DFT results

Ir4PtAl5 (space group P4/mmm) / r²SCAN / average volume of iridium atoms by Bader partitioning 22.9 Å^3 / average volume of platinum atoms by Bader partitioning 23.1 Å^3 / average volume of aluminum atoms by Bader partitioning 4.3 Å^3
stibnite (Sb2S3), N substitutional on S, 4c site (0.38, 0.25, 0.56), most favorable growth conditions for this defect / r2SCAN+rVV10 with HSE06 band edges / defect formation energy ΔHD,q (q = +3, EF = EV) 1.41 eV / defect formation energy ΔHD,q (q = +2, EF = EV) 1.78 eV / defect formation energy ΔHD,q (q = -1, EF = EV) 3.22 eV
MgHgZnS3 (space group Imm2) / r2SCAN+D3(BJ)-ATM / calculated smallest direct gap 1.694 eV
SiTeS (space group C2/m), temperature: 300 / Boltzmann equation in PET-MAD, on a structure that the potential relaxed and DFT didn't / direction-averaged lattice thermal conductivity at 300 K from the phonon BTE with a machine-learning interatomic potential 1.77 W/m·K / MLIP-BTE lattice thermal conductivity κL in the best-conducting direction at 300 K 4.54 W/m·K / phonon thermal conductivity κph in the direction where it is lowest, from the Boltzmann equation with an ML potential at 300 K 0.36 W/m·K / max-to-min anisotropy ratio of the phonon thermal conductivity at 300 K from BTE calculations with a machine-learned force field 12.44 / average lattice thermal conductivity without isotope scattering at 300 K from the Boltzmann transport equation with a machine-learned interatomic potential 1.87 W/m·K / MLIP-BTE average phonon linewidth normalized by frequency at 300 K 3.93 %
Ga2AlSb3 (space group I-4m2) / OFR2 / calculated band-gap energy 0.64 eV
Pd12PtAg3 (space group P4/mmm) / r²SCAN / Pd 4d orbital occupancy per atom 9.3 / centroid of the occupied Pd 4d PDOS (EF = 0) -2.37 eV / Pt 5d orbital occupancy per atom 9.0 / centroid of the occupied Pt 5d PDOS (EF = 0) -2.96 eV / Ag 4d orbital occupancy per atom 9.8 / centroid of the occupied Ag 4d PDOS (EF = 0) -4.23 eV
Rb2Ga2P2S9 (space group Pmn2_1) / r2SCAN+rVV10 / m*h,b 1.5 m_e / effective hole mass along the crystallographic c axis 4.9 m_e / hole effective mass along [100] 10 m_e
interface between TiN (001) and wurtzite-structured AlN (11−20) / r2SCAN+rVV10 (remark: this method failed its lab check) / work of separation W_sep 1.30 J m-2 / interfacial work of adhesion (bounded above by 2γ of the metal) 1.30 J m-2 / equilibrium contact angle 106 deg
In3Te3Se (space group R-3m), chemically disordered alloy / r2SCAN+rVV10 / mean In–Te NN distance 3.02 Å / mean In–Se NN distance 2.91 Å
GdOF (space group R-3m) / PBEsol / theoretical density 7.843 g/cm^3 / mean nearest-neighbour (NN) spacing 2.339 Å / a 3.835 Å / cell parameter along the c axis 19.17 Å / average distance from the Gd site to its 8 nearest neighbors 2.373 Å [experimental value: a = 3.869, c = 19.27 Å (rhombohedral, hexagonal axes); GdOF (phase not stated): density 7.67 g/cm³]
Y5GeSe5 (space group C2/m) / r2SCAN+rVV10 / Y 4d projected DOS at the Fermi level (states/eV per Y atom) 0.36 / Ge 4s projected DOS at the Fermi level (states/eV per Ge atom) 0.001 / Ge 4p projected DOS at the Fermi level (states/eV per Ge atom) 0.082 / Se 4p projected DOS at the Fermi level (states/eV per Se atom) 0.035
AgTcCl6 (space group C2/m) / r2SCAN+rVV10 / magnetic moment 0.00 Bohr magnetons per atom
Hf3NiRu2GaAl2 (space group Amm2) / r²SCAN / average interband dielectric loss factor ε″ over the 800–2500 nm band 35
glassy Al0.53La0.38Zr0.09Ox / r2SCAN+rVV10 (remark: a learned potential made the glass) / phonon heat capacity Cv(100 K) in the harmonic approximation 0.189 J/g·K / phonon heat capacity Cv(150 K) in the harmonic approximation 0.285 J/g·K / phonon heat capacity Cv(200 K) in the harmonic approximation 0.361 J/g·K / phonon heat capacity Cv(250 K) in the harmonic approximation 0.420 J/g·K / phonon heat capacity Cv(300 K) in the harmonic approximation 0.464 J/g·K / phonon heat capacity Cv(400 K) in the harmonic approximation 0.523 J/g·K
AgGaGeO4 (space group I-4) / r²SCAN / stiffness coefficient c11 111 GPa / stiffness coefficient c12 60.3 GPa / stiffness coefficient c13 65.4 GPa / stiffness coefficient c33 82.8 GPa / stiffness coefficient c44 25.5 GPa / stiffness coefficient c66 26.7 GPa
NbS (space group P-6m2) / HSE06 / cell volume per atom 15.3 A^3/atom [experimental value: volume 15.55 Å³/atom (diffraction)]
NbHTe2 (space group R3m) / r2SCAN+rVV10 / dE_g/dP -68.4 meV/GPa / calculated dE_g/d ln V 2.26 eV / calculated direct band gap deformation potential ∂Eg,dir/∂ln V 2.04 eV / bulk modulus 33.0 GPa
ordered Si0.1Ge0.9 (space group I-4m2), +0.8% uniaxial deformation along [110] / PET-OMAD-S (machine-learned potential) / minimum optical phonon frequency ω_min at the Γ point (imaginary modes negative) 60.08 cm⁻¹
AgMnTiS4 (space group Imma), Cu substitutional on Ag, 1/4 substitution / LDA / average DOS within approximately ±0.4 eV of the Fermi level 0.558 states/eV per atom / total magnetic moment per cell 0.005 μB / largest single-site spin moment (m_max) 2.716 μB
Yb2MgSi2 (space group P4/mbm) / r²SCAN / electric field gradient Vzz at Mg 0.15 ×10²¹ V/m² / quadrupole asymmetry parameter for magnesium 0.01 / absolute value of the nuclear quadrupole coupling constant of magnesium 0.735 MHz / position of the highest-frequency peak in the magnesium NQR spectrum 0.220 MHz / electric field gradient Vzz at Si -2.64 ×10²¹ V/m² / quadrupole asymmetry parameter for silicon 0.11
Pt6GaSb (space group P4/mmm) / r²SCAN / bandgap calculated with spin–orbit coupling (SOC) 0.00 eV
CdNiO2 (space group Pmmm), cell parameters taken from MgNiO2 / HSE06 / magnetic moment 0.00 Bohr magnetons per atom
platinum replacing nickel at the NiSi0.5Ge0.5(10-1)-on-Si0.5Ge0.5(111) interface, impurity sheet density 1.88×10¹⁴ cm⁻² / HSE06 (remark: an idealized interface; the same calculation in r2SCAN failed its lab check) / energy of the interstitial configuration at the interface, measured from the primary interface site 0.01 eV / relative energy (Ni site in the 2nd atomic layer of NiSi0.5Ge0.5 vs. main interface site) 0.00 eV / energy at the Ni site in bulk NiSi0.5Ge0.5 relative to the main interface site 0.25 eV
Mn2In2O7 (space group Fd-3m) / HSE06 / electronic dielectric constant 6.44 / refractive index 2.54 / optical birefringence 0.000 / normal-incidence reflectivity from ε∞ 0.189 / electronic polarizability 17.7 Å³ per formula unit